- WMo₂SiN₂ (space group P4mm): WC (remark: doubtful: it includes the strain energy of another functional's geometry) formation energy per atom -0.22 eV/atom
- Tl₂In₃GaI₆ (space group C2/m): r2SCAN+rVV10 calculated direct gap Eg,dir with spin-orbit coupling included 1.43 eV
- Ti₅Fe₂AlC₅ (space group P4/mmm): r²SCAN mean atomic volume 10.8 Å3/atom
- Na₂TiSe₃ (space group C2/m): HSE calculated E_gap 1.58 eV
- Na₃Cr₃SnS₈ (space group R-3m): r²SCAN formation energy per atom -1.12 eV/atom
- LiNd2OsO6 (space group P21/c): r²SCAN mean atomic volume 12.1 Å3/atom
- La₂Pt₅Al₃ (space group Ibam): r²SCAN plasma energy ħω_p 2.67 eV, RMS Fermi velocity 3.12 ×10⁵ m/s, electrical resistivity times electron MFP 23.8 ×10⁻¹⁶ Ω m², lowest free-carrier plasma energy 2.47 eV, highest plasma frequency ωp in any direction 2.87 eV, ρ × λ (best axis) 20.2 ×10⁻¹⁶ Ω m²
- CuC₄N₁₀H₁₀Br₂ (space group P-1): r2SCAN+rVV10 electron DOS effective mass 9.5 m_e, electron effective density of states (Nc) at 300 K 7.4e+20 per cm³, separation between the lowest conduction band and the next one of the same spin 2.03 eV, energy separation to the opposite-spin conduction band minimum 2.08 eV, mh 9.8 m_e, density-of-states mass md* for holes 8.9 m_e
- KNaNb₂O₆ (space group Pm): r²SCAN shear modulus 52 GPa, Young's modulus (Y) 137 GPa; vs observed: K0.5Na0.5NbO3 (alloy, Amm2): Young's modulus = 102 GPa (298 K, poled ceramic, constant field); KNaNb2O6 (alloy, Amm2): shear modulus = 45.47 GPa (98% dense, resonant ultrasound spectroscopy)
- Ca₂Al₂Sn₂O₉ (space group Pbcn), chromium incorporated on the tin sublattice: r2SCAN with HSE06 band edges (2+/+) charge transition level above the VBM 0.99 eV, (2+/+) charge transition level below the CBM 3.84 eV, (+/0) charge transition level above the VBM 1.79 eV, (+/0) charge transition level below the CBM 3.04 eV, (0/−) charge transition level above the VBM 2.92 eV, (0/−) charge transition level below the CBM 1.91 eV
- Zr₃TiN₄ (space group R-3m): r²SCAN zirconium phonon band centre 194 cm^-1, titanium phonon band centre 210 cm^-1, nitrogen phonon band centre 482 cm^-1
- Pb₂ScBiO₆ (space group Fm-3m): HSE06+BSE refractive index at 589 nm including excitonic effects 2.600
- Y₂NiIr₃P₄ (space group P-4m2): r²SCAN N(EF) including spin-orbit coupling 0.42 per eV per atom, cohesive energy with SOC 5.59 eV/atom
- Y₅Cu₄Zn (space group P4/mmm): r²SCAN Re(ε) at 633 nm -1.7, Im(ε) at 633 nm 7.8
- Ru2RhAl4 (space group R-3m): PET-OMat-S (machine-learned potential) (remark: without LO-TO splitting) highest optical phonon frequency at Γ 347 cm^-1
- CdZnS₂ (space group Pmc2₁), aluminum incorporated on the zinc sublattice: HSE (+/0) charge transition level above the VBM 2.58 eV, (+/0) charge transition level below the CBM 0.03 eV